DFT results

r2SCAN predicts that HfTaSi<sub>2</sub>As<sub>2</sub> [P4mm, no. 99] has a calculated band-gap energy of 0.00 eV.
HSE06 + spin-orbit coupling predicts that holes in α-Ta<sub>2</sub>C [P-3m1, no. 164] has a Seebeck coefficient (1e+18 cm⁻³ doping, 300 K) of -33 μV/K, a Seebeck coefficient (1e+19 cm⁻³ doping, 300 K) of -33 μV/K, a Seebeck coefficient (1e+20 cm⁻³ doping, 300 K) of -34 μV/K and a Seebeck coefficient (1e+21 cm⁻³ doping, 300 K) of -38 μV/K.
r2SCAN predicts that V<sub>9</sub>Os<sub>3</sub>Ir<sub>2</sub>B<sub>22</sub>(10-12) surface [P-6m2, no. 187] has a surface energy σ of 3.34 J/m2.
LDA+SOC gives Sc<sub>3</sub>CoNi<sub>2</sub> [P4/mmm, no. 123] a magnetic moment of 0.02 μ_B/atom.
Measurements on CdS (F-43m) find a highest zone-centre phonon of 246 cm⁻¹ (film, 4.1 nm, 100 K, in situ resonant Raman). HISS predicts that rock-salt CdS (+1% biaxial strain parallel to (110)) (remark: without LO-TO splitting) has a highest Γ-point phonon frequency of 128 cm^-1.
r2SCAN predicts that Gd<sub>2</sub>Zn<sub>6</sub>Ge<sub>3</sub> [P-62m, no. 189] has a ρ × λ (worst axis) of 68.5 ×10⁻¹⁶ Ω m².
r2SCAN-L gives Cu<sub>7</sub>Cd [Fm-3m, no. 225] a formation enthalpy of 0.07 eV/atom.
r2SCAN+rVV10 with HSE06 band edges gives a Cd-on-Hg antisite defect (CdHg) in MgHg<sub>2</sub>CdTe<sub>4</sub> [I-42m, no. 121] (in the growth limit that most favours this defect) an energy of formation for net charge +2 with the electron chemical potential at the VBM of 0.72 eV and an energy of formation for net charge 0 with the electron chemical potential at the VBM of -0.02 eV.
optB88-vdW predicts that CdSb<sub>2</sub> [I4<sub>1</sub>22, no. 98] has a volume of 32.5 Å³/atom.
HSE06 gives V<sub>2</sub>IrTe<sub>6</sub>(010) surface [C2/m, no. 12] (t<sub>film</sub> = 5.9 Å) a calculated band-gap energy of 0.00 eV.
HSE06 gives SmYbS3 [Cmcm] (remark: 4f moments left out) a maximum magnitude of the atomic-sphere moment μ(Yb) of 0.97 μB.
PBEsol gives NaAuTe [F-43m, no. 216] a lattice parameter along the a axis of 6.645 Å, a density ρ of 7.868 g cm⁻³ and a ⟨d<sub>NN</sub>⟩ of 2.877 Å.
r2SCAN gives NaCrP<sub>2</sub>S<sub>6</sub> [P2<sub>1</sub>/c, no. 14] a largest spin magnetic moment in an atom-centered sphere of 2.70 μB and an altermagnetic stabilisation energy, min E<sub>other</sub> − min E<sub>AM</sub> of -32 meV per magnetic atom.
r2SCAN+rVV10 gives Au1 Ba3 N1 [No. 11] a per-atom electron population of the occupied Ba(5p) states of 6.0, an occupied Ba 5p band centre relative to E<sub>F</sub> of -13.84 eV, a per-atom electron population of the occupied Au(5d) states of 9.9, an occupied Au 5d band centre relative to E<sub>F</sub> of -4.52 eV, a per-atom electron population of the occupied N(2p) states of 4.7 and an occupied N 2p band centre relative to E<sub>F</sub> of -1.76 eV.
HSE06 predicts that NpHIBr [R3m, no. 160] has a calculated band-gap energy of 3.28 eV.
SevenNet-l3i5 (machine-learned potential) predicts that YAg<sub>2</sub>Al(110) surface [Fm-3m, no. 225] (t<sub>film</sub> = 9.5 Å) has a surface energy σ of 0.87 J/m2.